Computed values

formula	space group	system	theory	remark	result	measured
CoPt2Ni3 intermetallic	P-3m1	(10-10) surface plane, 9.1 Å film	HSE12s	doubtful: the run may have ended in a false, metastable or unconverged electronic or spin state	largest single-site spin moment (m_max) 2.519 μ_B	-
LaTiPt2Ge2 (lanthanum titanium platinum germanide)	P-3m1	-	hybrid DFT (HSE06)	-	heat of formation -1.11 eV/atom	-
Cs4Ge(P2S6)2	C2/c	-	r2SCAN+rVV10 shifted to the HSE06 gap	-	RI at 589 nm (along b) 2.08; refractive index at 589 nm in a direction 4° from the a axis 2.18; refractive index at 589 nm nearly normal to the ab plane 2.27	-
Mg3Ga2	Immm	-	DFT (r2SCAN)	-	hyperbolic window width 0.00 eV; absorptive part ε_2 of the interband dielectric function averaged from 800 to 2500 nm 21	-
Ca5Ga2P6 (calcium gallium phosphide)	Pbam	-	DFT (r2SCAN)	-	electric field gradient V_zz at Ga 7.94 ×10²¹ V/m²; η_Q(Ga) 0.01; size of the Ga NMR quadrupolar coupling C_Q 32.8 MHz; position of the highest-frequency peak in the gallium NQR spectrum 16.4 MHz	-
Y6SnGe2Te3	C2/m	-	r2SCAN+rVV10	-	electron occupation of the 4d subshell per yttrium atom 2.0; centre of gravity of the occupied Y 4d states with respect to the Fermi energy -2.39 eV; electron occupation of the 5s subshell per tin atom 1.4; centre of gravity of the occupied Sn 5s states with respect to the Fermi energy -7.00 eV; electron occupation of the 5p subshell per tin atom 3.2; centre of gravity of the occupied Sn 5p states with respect to the Fermi energy -1.31 eV	-
rutile NbO2	P42/mnm	-	SCAN	-	calculated electronic band gap 0.00 eV	NbO2 (I41/a): band gap 0.88 eV
Sc2S3 (scandium sulfide)	Fddd	-	DFT (r2SCAN)	-	mean α_L (1000 K) 11.9 ×10⁻⁶ K⁻¹; mean α_L (1300 K) 11.9 ×10⁻⁶ K⁻¹	-
ordered LaGe1.5Si0.5	Pmm2	-	DFT (r2SCAN)	-	reflectance at 450 nm 51 %; reflectance at 550 nm 49 %; reflectance at 633 nm 53 %; reflectance at 650 nm 55 %	-
NaSbP2S6	P21	hole transport	r2SCAN with spin–orbit coupling	-	Seebeck coefficient S at T = 900 K and doping concentration 1e+18 cm⁻³ 765 μV K⁻¹; Seebeck coefficient S at T = 900 K and doping concentration 1e+19 cm⁻³ 567 μV K⁻¹; Seebeck coefficient S at T = 900 K and doping concentration 1e+20 cm⁻³ 370 μV K⁻¹; Seebeck coefficient S at T = 900 K and doping concentration 1e+21 cm⁻³ 183 μV K⁻¹	-
Sr2Pt2Bi intermetallic	C2/c	-	r2SCAN+rVV10	-	DOS at E_F with SOC 0.49 per eV per atom	-
Zr2Se (zirconium selenide)	Pnnm	at 300 K	DFT (r2SCAN)	-	50% thermal conductivity accumulation frequency at 100 nm grain size 88 cm⁻¹; 90% thermal conductivity accumulation frequency at 100 nm grain size 154 cm⁻¹	-
Yb2Co(SO4)2(TeO3)2	P-1	-	r2SCAN+U	-	electron effective mass 34.00 m_e	-
ordered Mg0.5Hg0.5Te0.5Se0.5	R3m	temperature: 300	hybrid DFT (HSE06)	-	lattice thermal conductivity along the most conductive direction at 300 K from the Boltzmann transport equation with HSE06 3.25 W m⁻¹ K⁻¹; mean phonon thermal conductivity κ_ph at 300 K for isotopically pure material (Boltzmann transport, HSE06) 2.97 W m⁻¹ K⁻¹; proportion of heat-carrying phonon scattering due to 4-phonon interactions at 300 K (Peierls-Boltzmann equation, HSE06 hybrid functional) 27.9 %; thermal-conductivity-weighted median phonon mean free path at 300 K from HSE06 BTE calculations 27.7 nm; lattice contribution to the a-axis thermal conductivity at 300 K (HSE06 + BTE) 3.25 W m⁻¹ K⁻¹; lattice thermal conductivity κ_b at 300 K from HSE06 BTE calculations 3.25 W m⁻¹ K⁻¹	-
Cu2CdSnS2Se2	C2	arsenic-on-selenium substitution, 1 in 8	DFT (r2SCAN)	-	substitution energy E_sub 1.10 eV	-
Ba6BiSb2Br3	C2/m	-	r2SCAN+rVV10	-	convex hull distance ΔE_hull 36 meV/atom; cohesive energy per atom 3.92 eV/atom; calculated density 5.02 g/cm3; formation enthalpy with spin-orbit coupling -1.760 eV/atom	-
A15 Cr3Ge	-	-	DFT (r2SCAN)	-	maximum phonon wavenumber 302 cm⁻¹; average phonon frequency 214 cm⁻¹; Debye temp. (from avg. phonon frequency) 411 K; maximum phonon gap 0 cm⁻¹; zero-point energy correction 39.9 meV/atom; specific heat c_v at 298 K 0.398 kJ/(kg K)	-
Hg3Cd4Se4S3	I-4m2	-	r2SCAN+rVV10	-	average volume per atom 27.1 A^3/atom	-
Ca5Ge2P6	Pbam	at 600 K	DFT (r2SCAN)	-	lattice component of thermal conductivity (κ_l) 1.8 W m⁻¹ K⁻¹; monoisotopic lattice thermal conductivity 1.8 W m⁻¹ K⁻¹; κ_L at 100 nm grain size 1.6 W m⁻¹ K⁻¹; lattice thermal diffusivity α_L 0.99 mm²/s; C_V per unit volume 1.81 MJ/(m³ K); specific-heat-weighted anharmonic phonon linewidth in percent of frequency 3.4	-
Sr3Fe2PbO9 (strontium iron lead oxide)	P-3m1	-	DFT (r2SCAN)	doubtful: two programs disagree under PBEsol	lattice parameter c 6.916 Å; mean Sr-site bond distance (CN = 12) 2.805 Å	-
Rb2AgScI6 (rubidium silver scandium iodide)	Fm-3m	-	r2SCAN+rVV10	-	convex hull distance ΔE_hull 41 meV/atom; cohesive energy per atom 3.06 eV/atom; calculated density 4.53 g/cm3; formation enthalpy with spin-orbit coupling -1.271 eV/atom	-
α-UO3	P-3m1	-	r2SCAN+rVV10	-	shear elastic modulus 55 GPa; Young's modulus 152 GPa	-
Na2CoSe2 (sodium cobalt selenide)	Ibam	-	DFT (r2SCAN)	-	bulk modulus B 31 GPa	-
Cr4OF11	P1	-	r2SCAN+U	-	C45 -1.5 GPa; C46 0.1 GPa; C56 -4.7 GPa	-
Zr5BiP2	I4/mcm	-	DFT (r2SCAN)	-	electron occupation of the 3p subshell per phosphorus atom 3.6; centre of gravity of the occupied P 3p states with respect to the Fermi energy -4.12 eV	-
Ag3TaSe2S2	Cmm2	hole transport	r2SCAN with spin–orbit coupling	-	Seebeck coefficient S at T = 600 K and doping concentration 1e+18 cm⁻³ 670 μV K⁻¹; Seebeck coefficient S at T = 600 K and doping concentration 1e+19 cm⁻³ 473 μV K⁻¹; Seebeck coefficient S at T = 600 K and doping concentration 1e+20 cm⁻³ 283 μV K⁻¹; Seebeck coefficient S at T = 600 K and doping concentration 1e+21 cm⁻³ 118 μV K⁻¹	-
MgTiPdIn intermetallic	P4mm	-	DFT (r2SCAN)	-	average volume per atom 18.2 A^3/atom	-
CuAu-ordered Ga0.5Al0.5As	-	-	DFT (r2SCAN)	-	dE_g/dT at 300 K -0.36 meV/K; zero-point renormalisation (ZPR) of E_g -66 meV; E_g(300 K) − E_g(static lattice) -137 meV; temperature-induced bandgap shift from 0 K to 300 K -71 meV; average electronic permittivity ε_el 9.70	-
1T-Gd2CCl2	-	-	r2SCAN+rVV10	-	average volume per atom 22.4 A^3/atom	volume 23.20 Å³/atom (diffraction)
CuGa3As2Te2	P-4m2	silicon-on-gallium substitution, site 1d at 0 0 0.5	hybrid DFT (HSE06)	-	donor level (+/0) above E_v 0.93 eV; donor ionization energy (+/0) 0.00 eV	-
KLiYF5 (potassium lithium yttrium fluoride)	P21/c	interstitial fluorine	r2SCAN with HSE06 band edges	-	zero-phonon energy for electron capture at a centre of charge 0 7.26 eV; Franck–Condon shift for electron capture at charge 0 2.55 eV; mean phonon energy ħω for electron capture at q = 0 56 meV; S (Huang–Rhys, lower bound) for e⁻ capture at q = 0 45.3; classical barrier for nonradiative electron capture in the 0 charge state 2.17 eV; vertical emission energy for radiative electron capture by the 0 state 4.71 eV	-
ScH2I	P21/c	-	DFT (r2SCAN)	-	shear elastic modulus 12 GPa; Young's modulus 28 GPa	-